DFT results

Compound & Symmetry & System & Theory & Remark & Result & experiment \\
\hline
Re3Os & Pm-3n & - & WC & - & E$_f$ 0.22 eV per atom & - \\
Rb3CrO4F & I4/mcm & - & r²SCAN & - & theoretical density 3.85 g/cm3; energy above the convex hull of competing phases -5 meV/atom; cohesion energy 4.31 eV per atom & - \\
K$_2$HfSe$_3$ & Cmc2$_1$ & - & PBE & - & volume 33.4 Å^3/atom & - \\
Cs$_2$CaTiSe$_4$ & Fddd & - & PBE & - & net magnetic moment μ 0.00 μB/atom & - \\
Tl5Te2Br & I4/mcm & - & PBE & - & theoretical density 7.93 g/cm3; energy above the convex hull of competing phases 1 meV/atom; cohesion energy 2.48 eV per atom & - \\
Ho$_3$Al$_2$ & P4$_2$/mnm & - & r²SCAN & 4f moments left out & net magnetic moment μ 0.00 μB/atom & - \\
WSiC$_2$ & P6$_3$mc & - & PBE+SOC & - & mean density of states in a window of roughly ±0.4 eV centred on E$_F$ 0.384 states/eV per atom & - \\
high-pressure rhombohedral KO$_3$Cl & - & - & HSE06 & - & calculated band gap 6.87 eV & KO3Cl (P21/m): band gap 8.0 eV (reflection and photoemission yield spectra) \\
PdAuSnSb & P3m1 & - & r²SCAN & - & volume 21.8 Å^3/atom & - \\
InZnSb & P4/nmm & cell parameters taken from NaZnSb & PBEsol & - & average nearest-neighbour interatomic distance 2.883 Å; mean bond length between the In site and its 9 nearest neighbours 3.302 Å & - \\
YThH$_4$ & P4/mmm & - & r²SCAN & - & theoretical density 7.07 g/cm3; energy above the convex hull of competing phases -2 meV/atom; cohesion energy 3.93 eV per atom; density of states at the Fermi level 0.22 per eV per atom & - \\
Y$_6$Se$_9$S$_2$ & Pm & - & r²SCAN & - & E$_f$ -1.92 eV per atom & - \\
Cd(OH)Cl (cadmium hydroxide chloride) & P6$_3$mc & - & r2SCAN+rVV10 & - & theoretical density 4.65 g/cm3; energy above the convex hull of competing phases -36 meV/atom; cohesion energy 3.29 eV per atom & - \\
TlTaBr$_5$Cl$_3$ & P1 & - & r2SCAN+rVV10 & - & theoretical density 5.03 g/cm3; energy above the convex hull of competing phases 34 meV/atom; cohesion energy 3.25 eV per atom & - \\
NbTe2Br6 & P-1 & - & r²SCAN & - & E$_f$ -0.73 eV per atom & - \\
CsSbF$_6$ (caesium hexafluoroantimonate) & R$\bar{3}$ & - & HSE06 & - & E$_f$ -2.68 eV per atom & - \\